DFT results

CaAuAl (space group Pnma, #62) by PBEsol + SOC => ω_p 3.6 eV, root-mean-square Fermi velocity 0.51 ×10⁶ m/s, logarithmic average phonon frequency ω_log 13 meV, α²F(ω)/ω-weighted RMS phonon energy 20 meV, EPC constant λ × second moment of the phonon energy ⟨ω²⟩ 110 meV², energy below which phonons contribute 50% of the EPC constant λ 17 meV
Ba2Pd6CuGe (space group C2/m, #12) by r²SCAN => Cu quadrupolar coupling constant C_Q (absolute value) 27.1 MHz, highest Cu NQR frequency 13.6 MHz, principal EFG component V_zz at the Ge site -12.9 ×10²¹ V/m², η_Q(Ge) 0.09, Ge quadrupolar coupling constant C_Q (absolute value) 61.0 MHz, highest Ge NQR frequency 10.2 MHz
Ni3IrO6 (space group R3) by r²SCAN => site magnetic moment (max.) 1.37 μ_B, saturation magnetisation μ_0M_s 0.36 T
UO2Cl2 (space group Pnma), Ta on U's site by r2SCAN with HSE06 band edges (remark: further charges may be stable) => zero-phonon energy for electron capture at a centre of charge 0 1.72 eV, structural relaxation energy after a defect of charge 0 captures an electron 1.00 eV, average vibrational quantum for electron capture by a centre of charge 0 42 meV, Huang–Rhys factor S (lower bound, electron capture, q = 0) 23.8, classical nonradiative multiphonon (NMP) barrier for electron capture in charge state 0 0.13 eV, free-to-bound emission peak (radiative electron capture, initial q = 0) 0.72 eV
Cs3CaHg2Cl9 (space group P-3m1, #164) by r2SCAN+rVV10 => occupation n_5p per Cs atom 6.0, mean energy of the filled cesium 5p states measured from the valence band edge -6.34 eV, occupation n_5d per Hg atom 10, mean energy of the filled mercury 5d states measured from the valence band edge -5.32 eV, occupation n_3p per Cl atom 5.7, mean energy of the filled chlorine 3p states measured from the valence band edge -1.49 eV
C4H5NO4S (space group P-1, #2) by rVV10 => atomic volume 10 Å^3/atom; vs expt.: volume 10.29 Å³/atom (150 K, diffraction)
PbRhPuO6 (space group P-31c, #163) by r2SCAN shifted to the HSE06 gap => refractive index n (λ → ∞) 2.87, optical dielectric constant 8.24, RI at 589 nm 3.11, long-wavelength Δn 0.388, optical birefringence at 589 nm 0.341, photon energy at which the direct absorption coefficient reaches 1 μm⁻¹ 1.70 eV
CoSnF4 (space group P-1, #2) by r2SCAN+U => elastic constant C44 28.4 GPa, elastic constant C55 35.8 GPa, elastic constant C66 31.2 GPa, elastic constant C14 -3.9 GPa, elastic constant C15 9.0 GPa, elastic constant C16 -4.6 GPa